DFT results

[DFT (r2SCAN)] orthorhombic CuNb2O6: mean electron mass = 6.30 electron masses
[DFT (r2SCAN)] LaVSe3 [Pnma]: hole mass (along b) = 0.44 m_e, hole mass (along a) = 0.48 m_e, hole mass (along c) = 1.3 m_e
[WC] tetragonal CuInSn [#131] (remark: doubtful: it includes the strain energy of another functional's geometry): energy of formation = -0.04 eV per atom
[r2SCAN+rVV10] monoclinic Tl3Nd2YTe6 [#12]: hole mass (normal to the ab plane) = 0.18 m_e, hole mass (along b) = 0.25 m_e, hole mass (along a) = 0.25 m_e
[r2SCAN+rVV10 with dielectric-dependent hybrid r2SCAN band edges] cubic CdS(100)/CuBr(100) heterointerface, lattice match 2 (remark: not checked against measurements): valence offset (film less substrate) = -1.34 eV, conduction offset (film less substrate) = -1.41 eV
[PET-OMat-S (machine-learned potential)] Ni6Ga2Cd [C2/m]: lowest optical phonon at the zone centre (negative if imaginary) = -52.46 cm⁻¹
[DFT (r2SCAN)] tetragonal YPd2GaSi [#129]: absorption of a small sphere in water (400 to 700 nm) = 30 μm²/μm³, absorption of a small sphere in water (700 to 1350 nm) = 5.5 μm²/μm³
[r2SCAN+U] tetragonal MnCrAsO6 [#102], absolute temperature 300 K: lattice thermal conductivity (a) = 37 W/(m K), lattice thermal conductivity (b) = 37 W/(m K), lattice thermal conductivity (c) = 49 W/(m K)
[DFT (r2SCAN)] tetragonal TaWAl6 [#123]: field gradient Vzz (Ta) = -20.0 ×10²¹ V/m², field gradient's asymmetry (Ta) = 0.00, quadrupole coupling size (Ta) = 1535 MHz, highest NQR line (Ta) = 329 MHz, field gradient Vzz (W) = -27.7 ×10²¹ V/m², field gradient's asymmetry (W) = 0.00
[r2SCAN+rVV10] a-Se44Ge31Si13In12 (remark: a learned potential made the glass): density = 4.73 g/cm³
[hybrid DFT (HSE06)] monoclinic Rb4MoF10 [#8]: computed least direct gap = 2.57 eV, computed band gap with spin-orbit coupling = 2.56 eV
[DFT (r2SCAN)] trigonal Cs3As5O9(11-20) [#157], As-terminated, with O beneath, from the bulk band edges: surface electron affinity = 2.26 eV
[DFT (r2SCAN)] tetragonal CdSiP2 [#122]: lowest optical phonon at the zone centre (negative if imaginary) = 69.69 cm⁻¹, mean lattice thermal conductivity at 300 K = 13.37 W/(m K), lattice thermal conductivity across the c axis at 300 K = 13.69 W/(m K), lattice thermal conductivity along the c axis at 300 K = 12.74 W/(m K), mean lattice thermal conductivity at 300 K with a single isotope of each element = 13.79 W/(m K) [measured: thermal conductivity = 13.6 W/(m K) (295 K), thermal conductivity = 13.6 W/(m K) (chalcopyrite, single crystal)]
[DFT (r2SCAN)] tetragonal SrZn2Ga6 [#123]: resistivity times mean free path along worst axis = 33.1 ×10⁻¹⁶ Ω m²
[DFT (r2SCAN)] cubic In2SiF6 [#225]: energy of formation = -2.73 eV per atom
[r2SCAN+SOC] tetragonal CaCu2F8 [#97], free carriers (electrons): Seebeck coefficient at 900 K (doping 1e+18 per cm³) = -838 μV/K, Seebeck coefficient at 900 K (doping 1e+19 per cm³) = -645 μV/K, Seebeck coefficient at 900 K (doping 1e+20 per cm³) = -447 μV/K, Seebeck coefficient at 900 K (doping 1e+21 per cm³) = -248 μV/K